Measured properties

[experimental] BN (R3m, hexagonal axes, Z = 3, powder XRD): unit cell volume = 54.29 Å³
[experimental] PtCoO2 (delafossite, R-3m, hexagonal axes, Z = 3, hexagonal setting, powder XRD): unit cell volume = 122.9 Å³